Simulation summary

LaPdAl6 [#123] by DFT (r2SCAN) -> mean Bader charge (La) 1.34 e, mean Bader charge (Pd) -3.48 e
amorphous Ge36Sb26Se38 by r2SCAN+rVV10 (remark: a learned potential made the glass; its conductivities tend to be high) -> Cahill-Pohl minimum thermal conductivity at 300 K 0.34 W/(m K), Cahill-Pohl minimum thermal conductivity at high temperature 0.35 W/(m K), longitudinal speed of sound 2.76 km/s, transverse speed of sound 1.51 km/s
amorphous Si3N4, silicon-site phosphorus (P_Si), arithmetic mean over sites by DFT (r2SCAN) (remark: the same calculation in HSE06 failed its lab check in oxides; a learned potential made the glass) -> transition level above valence band (+1/0) 2.02 eV, transition level above valence band (0/-1) 2.12 eV, transition level above valence band (+1/-1) 2.07 eV
RbNaMgP2O7 [#36], electron carriers by r2SCAN with spin–orbit coupling -> Seebeck coefficient at 600 K (doping 1e+18 per cm³) -509 μV/K, Seebeck coefficient at 600 K (doping 1e+19 per cm³) -313 μV/K, Seebeck coefficient at 600 K (doping 1e+20 per cm³) -135 μV/K
CaCuF4 [#88] by r2SCAN shifted to the HSE06 gap -> onset of direct absorption at 1 per μm 5.29 eV, theoretical onset above band gap 0.00 eV, onset of direct absorption at 10 per μm 5.31 eV, direct absorption at 589 nm 0.00 per μm, efficiency of an ideal solar cell 0.5 μm thick by direct absorption 0.0 %
CaIrIn2Ga2 [#51] by DFT (r2SCAN) -> interband ε2 (0.5 eV) 24, interband ε2 (0.75 eV) 16, interband ε2 (1 eV) 16, interband ε2 (1.25 eV) 17, interband ε2 (1.5 eV) 18, interband ε2 (2 eV) 30
Nb6InBi [#200] by DFT (r2SCAN) -> density 9.64 g/cm³, cohesive energy 5.45 eV/atom, states at Fermi level 1.422 per eV per atom
Y4GeO8 [#62], vacant yttrium site (Va_Y), 4c position, (x, y, z) = (0.22, 0.25, 0.03) by r2SCAN with HSE06 band edges -> unpaired electrons (charge +1) 0.00, unpaired electrons (charge 0) 1, unpaired electrons (charge -1) 0.00, unpaired electrons (charge -2) 1, unpaired electrons (charge -3) 0.00
La3AlCrS7 [P63] by DFT (r2SCAN) -> quadrupole coupling size (Al) 1.78 MHz, highest NQR line (Al) 0.534 MHz, field gradient Vzz (Cr) 0.85 ×10²¹ V/m², field gradient's asymmetry (Cr) 0.00, quadrupole coupling size (Cr) 3.07 MHz, highest NQR line (Cr) 1.54 MHz
NaCa2Si3O8(OH) [#2], holes by HSE06 with spin–orbit coupling (remark: The holes are so heavy that they may hop rather than move in bands, which the calculation assumes) -> Seebeck coefficient at 300 K (doping 1e+18 per cm³) 783 μV/K, Seebeck coefficient at 300 K (doping 1e+19 per cm³) 584 μV/K, Seebeck coefficient at 300 K (doping 1e+20 per cm³) 386 μV/K, Seebeck coefficient at 300 K (doping 1e+21 per cm³) 188 μV/K
Cs3VCl6 [P21/c] by r2SCAN+U+rVV10 -> mean Bader basin volume (Cs) 38.9 Å³, mean Bader basin volume (V) 9.3 Å³, mean Bader basin volume (Cl) 34.0 Å³
Ca3RuInP4 [#11] by DFT (r2SCAN) -> formation energy -0.91 eV per atom
Ga [#64] by DFT (r2SCAN) -> thermal expansion at 300 K (a) 31.0 ppm/K, thermal expansion at 300 K (b) 13.4 ppm/K, thermal expansion at 300 K (c) 10.6 ppm/K; vs expt.: linear thermal expansion coefficient 18 10⁻⁶/K (polycrystal, 298 K, CRC Handbook value)
AcNiOsO6 [#149] by r2SCAN+U -> electron effective mass 3.10 electron masses
BeHgZn2Te4 [I-4], Cd substituting for Zn (site 2 of 2), 1 in 10 by r2SCAN+D3(BJ)-ATM -> substitution energy -0.01 eV
FePdPtZn [#119] by DFT (r2SCAN) -> mean Bader basin volume (Fe) 10.4 Å³, mean Bader basin volume (Pd) 15.9 Å³, mean Bader basin volume (Pt) 19.0 Å³, mean Bader basin volume (Zn) 10.7 Å³
Al5P2As3 [#119], +1% equibiaxial strain in (110) by DFT (r2SCAN) -> strain normal to the (110) plane -0.968 %
Heusler MnCo2Si, -1.2% equibiaxial strain in (001) by DFT-PBEsol -> volume 10.6 Å³ per atom; vs expt.: unstrained MnCo2Si (Fm-3m): volume 11.09 Å³/atom (diffraction)
Li2Cd2TeO6 [C2/m] by r2SCAN shifted to the HSE06 gap -> refractive index at 589 nm (perpendicular to the ab plane) 1.82, refractive index at 589 nm (along a) 1.89, refractive index at 589 nm (along b) 1.90
Zr2AtCl5 [Amm2] by r2SCAN+rVV10 -> theoretical least direct gap 0.48 eV, theoretical band gap with spin-orbit coupling 0.28 eV, theoretical least direct gap with spin-orbit coupling 0.45 eV
Sc2InIrO8 [#65] by DFT (r2SCAN) -> vibrational free energy (50 K) 67 meV/atom, vibrational free energy (100 K) 65 meV/atom, vibrational free energy (200 K) 57 meV/atom, vibrational free energy (298 K) 41 meV/atom, vibrational free energy (600 K) -44 meV/atom, vibrational free energy (1000 K) -212 meV/atom
Ba6RhS2I3 [#12] by r2SCAN+rVV10 -> nearest neighbours (Ba–Rh) 2.99 Å, nearest neighbours (Ba–S) 3.14 Å, nearest neighbours (Ba–I) 3.58 Å
CrGeSe3 [#11] by r2SCAN+rVV10 -> band centre from the valence band top (filled shells, Se 4p) -3.14 eV
Ta2CTe2 [#164] by r2SCAN+rVV10 -> bulk modulus 64 GPa
Tl3Y3NpS8 [#166] by r2SCAN+rVV10 shifted to the HSE06 gap -> refractive index at long wavelengths 2.44, electronic permittivity 5.94, refractive index at 589 nm 2.60, birefringence at long wavelengths 0.003, birefringence at 589 nm 0.015, onset of direct absorption at 1 per μm 2.43 eV
La8Sb5As [#82] by r2SCAN+rVV10 -> plasma frequency 1.94 eV, rms Fermi velocity 2.00 ×10⁵ m/s, resistivity times mean free path 27.6 ×10⁻¹⁶ Ω m², lowest plasma frequency 1.71 eV, highest plasma frequency 2.05 eV, resistivity times mean free path along best axis 25.2 ×10⁻¹⁶ Ω m²
SnSe2 [R-3m] by r2SCAN+D3(BJ) -> theoretical smallest direct gap 0.821 eV; vs expt.: SnSe2 (P-3m1): smallest direct gap 1.62 eV (optical measurement)
CrCo2Te4 [C2/m], on the lattice of CrRh2Te4 by BLYP -> density of states within about 0.2 eV of the Fermi level 0.520 states/eV per atom, spin polarisation near the Fermi level 55.68 %, largest spin moment on one atom 3.037 μB
ScMg3Ag4 [#123] by DFT (r2SCAN) -> nearest neighbours (Mg–Ag) 2.88 Å, nearest neighbours (Sc–Ag) 2.90 Å
Y6ZnSe5 [#12] by DFT (r2SCAN) -> shear modulus 45.6 GPa, Young's modulus 113 GPa, Poisson ratio 0.24, density 5.66 g/cm³, hydrostatic bulk modulus 73.3 GPa, universal anisotropy index 0.92
Ag2Se [#63] by DFT (r2SCAN) -> bulk modulus 28 GPa
HfIr2Si2 [#139], same cell size and shape as HfNi2Si2 by DFT (r2SCAN) -> lowest optical phonon at the zone centre (negative if imaginary) 111.6 cm⁻¹